Calculated properties

formula, symmetry, system, experiment, method, remark, result
LiBa2Sr2CeCd4As7, No. 160, -, -, r2SCAN, -, density ρ 5.63 g/cm^3; ΔE vs. competing phases 33 meV per atom; cohesive energy per atom 3.24 eV/atom
thallium(I) trithiocarbonate, No. 15, -, -, r²SCAN+rVV10, -, conduction-band density-of-states effective mass 1.9 m_0; CB effective density of states at 300 K 6.8e+19 cm^-3; E_CB2 − E_CB1 0.35 eV; hole eff. mass 1.4 m_0; hole DOS effective mass 4.0 m_0; effective density of states in the valence band at 300 K 2e+20 cm^-3
P4/nmm NaMgAs(001) on Fd-3m Ge(100), -, -, -, r²SCAN+rVV10 with HSE06 band edges, -, valence band offset Ev(NaMgAs) − Ev(Ge) -0.982 eV; conduction band offset Ec(NaMgAs) − Ec(Ge) 0.103 eV
SrZn2(AsO4)2, P21/c, "Zn on Sr's site, in the growth that favours it most", -, r²SCAN with HSE06 band edges, -, formation energy in the 0 charge state with the Fermi level at the valence band maximum 1.45 eV; formation energy in the -1 charge state with the Fermi level at the valence band maximum 6.82 eV
Li3Y3USe8, R-3m, -, -, r²SCAN+rVV10, -, conduction-band density-of-states effective mass 7.4 m_0; CB effective density of states at 300 K 5.1e+20 cm^-3; spacing of the two lowest conduction bands in the spin channel of the CBM 0.08 eV; hole eff. mass 14 m_0; hole DOS effective mass 11 m_0; effective density of states in the valence band at 300 K 8.9e+20 cm^-3
Ag2In2GeS6, No. 9, at 300 K, -, r2SCAN, -, phonon thermal conductivity along the a axis 0.68 W/mK; lattice thermal conductivity along the b axis 0.52 W/mK; c-axis phonon thermal conductivity kph 0.77 W/mK
ferroelectric LN, -, C_O, -, r²SCAN with HSE06 band edges, further charges may be stable, (2-/4+) transition level above the valence band 3.39 eV; (2-/4+) transition level below the conduction band 1.64 eV
lithium diphosphate, No. 14, -, volume = 10.96 Å³/atom (diffraction), r2SCAN, -, V/N 10.9 A^3/atom
iron distannide, No. 140, -, -, "r²SCAN, from the optical spectrum", -, Drude plasma frequency 2.77 eV
C14H16CdN2O6S, No. 15, -, -, r²SCAN+rVV10, -, incompressibility 23 GPa
Janus SnSeS, No. 156, -, -, r²SCAN and r²SCAN+rVV10, -, refractive index for light polarized perpendicular to the c axis 2.959; refractive index for light polarized along the c axis 2.487
Sc3Ni4Si4, No. 71, -, -, r2SCAN, -, mean Bader basin volume V_Bader of Sc 10.6 Å3; mean Bader basin volume V_Bader of Ni 15.1 Å3; mean Bader basin volume V_Bader of Si 16.7 Å3
Cs2PbZn2Se4, No. 12, -, -, r²SCAN+rVV10, -, V/N 30.1 A^3/atom
Na3Ga3VO8, C2/m, -, -, r²SCAN+U, -, calculated minimum direct band gap 1.36 eV
perovskite Mn2FeSbO6, -, -, -, Boltzmann equation in r²SCAN+U, -, "coherence fraction κC/κL at 300 K (r2SCAN+U, BTE) 20.37 %; mean relative phonon linewidth at 300 K (BTE, r2SCAN+U) 3.22 %"
ordered In2Se0.5S2.5, No. 59, -, -, HSE06, -, calculated minimum direct band gap 1.25 eV; calculated Eg (with SOC) 1.25 eV